DFT results

cubic Hf₃N₄ [I4̄3d, No. 220] / MS2 / mean atomic volume 11 A^3/atom; vs lab value: volume = 10.75 Å³/atom (diffraction)
Y₂AgGa₃ intermetallic [Cm, No. 8] / r2SCAN / mean atomic volume 21 A^3/atom
CaPS3 [R-3], +3% uniaxial strain along [1-100] / rev-vdW-DF2 / mean atomic volume 24 A^3/atom
InSnBi intermetallic [F4̄3m, No. 216] / PBEsol / mean atomic volume 31 A^3/atom
copper indium tin antimonide Cu₂In₂SnSb [R3m, No. 160] / LDA / mean atomic volume 21 A^3/atom
tantalum palladium germanide TaPd₂Ge₃ [P2₁2₁2₁, No. 19] / r2SCAN / mean atomic volume 17 A^3/atom
FeB-type HfSi / PET-OMat (a learned potential that was trained on PBE), at its own relaxed structure and not DFT's / mean atomic volume 17 A^3/atom; vs lab value: volume = 16.97 Å³/atom (diffraction)
strontium calcium lanthanum selenide SrCaLa₂Se₄ [P2/m, No. 10] / r2SCAN+rVV10 / mean atomic volume 28 A^3/atom
Pd2Ir2S5 [Pna21] / r2SCAN+rVV10 / mean atomic volume 17 A^3/atom
Sc₃O₄At [P4/mmm, No. 123] / PET-MAD-S 1.6 (machine-learned potential) / mean atomic volume 16 A^3/atom
Ga₃Al₂PAs₄ [R3m, No. 160], -2.4% strain applied along the [112̄0] axis / HSE06 / mean atomic volume 22 A^3/atom
potassium cerium thorium selenide K₄Ce₃ThSe₈ [R3̄m, No. 166] / r2SCAN+rVV10 / mean atomic volume 31 A^3/atom
copper zinc zirconium selenide Cu₂ZnZrSe₄ [C2, No. 5] / r2SCAN / mean atomic volume 23 A^3/atom
Cd₂Be₃S₃Se₂ [Imm2, No. 44] / HSE06 / mean atomic volume 19 A^3/atom
Hg3Ag [Cmmm] / SOGGA / mean atomic volume 21 A^3/atom
magnesium aluminum gallium oxide Mg₂Al₃GaO₈ [Cm, No. 8] / PBEsol / mean atomic volume 9 A^3/atom
scandium niobium selenide Sc₄Nb₃Se [Cmmm, No. 65] / r2SCAN / mean atomic volume 21 A^3/atom
tin fluoride SnF₄ [I4̄3m, No. 217] / PET-OMAD-S+D3(BJ) (machine-learned potential) / mean atomic volume 13 A^3/atom; vs lab value: SnF4 (I4/mmm): volume = 13.01 Å³/atom (diffraction)
barium gallium telluride BaGa₂Te₄ [Cccm, No. 66] / r2SCAN+rVV10 / mean atomic volume 35 A^3/atom
Al₃P₂As [Imm2, No. 44], under 3 GPa pressure / PET-OMat-S (machine-learned potential) / mean atomic volume 21 A^3/atom
cadmium molybdenum sulfide CdMoS₂ [P6̄m2, No. 187] / r2SCAN / mean atomic volume 20 A^3/atom
rubidium palladium platinum oxide Rb₂PdPtO₄ [Amm2, No. 38], (100) in-plane biaxial strain of -1.2% / SevenNet-0 (machine-learned potential) / mean atomic volume 22 A^3/atom
Sr₇PdGa₁₆Te₁₆Se₁₆ [P2, No. 3] / HSEsol / mean atomic volume 29 A^3/atom
strontium hafnium selenide Sr₂HfSe₄ [P2₁/m, No. 11] / MACE-MPA-0+D3(BJ) (machine-learned potential) / mean atomic volume 30 A^3/atom
K₂Cd₂OSe₂ [C2/m, No. 12], (010) in-plane biaxial strain of -1.5% / HSE06 / mean atomic volume 25 A^3/atom
CdMgSSe [R3m, No. 160], (0001) in-plane biaxial strain of -0.75% / LDA / mean atomic volume 24 A^3/atom
Ba4Pd2Au [I-42d] / r2SCAN / mean atomic volume 35 A^3/atom
C11H9F2NO3 [P21] / r2SCAN+rVV10 / mean atomic volume 9 A^3/atom
GaAl₅P₃Sb₃ [Pmm2, No. 25] / TM / mean atomic volume 24 A^3/atom
Zn₂GeSe₄ [I4̄2d, No. 122] / HSE06 / mean atomic volume 24 A^3/atom
thorium hafnium iron hydride ThHfFe₂H₆ [R3̄m, No. 166] / r2SCAN / mean atomic volume 9 A^3/atom
GdCuZn₂ intermetallic [Cmcm, No. 63] / r2SCAN / mean atomic volume 17 A^3/atom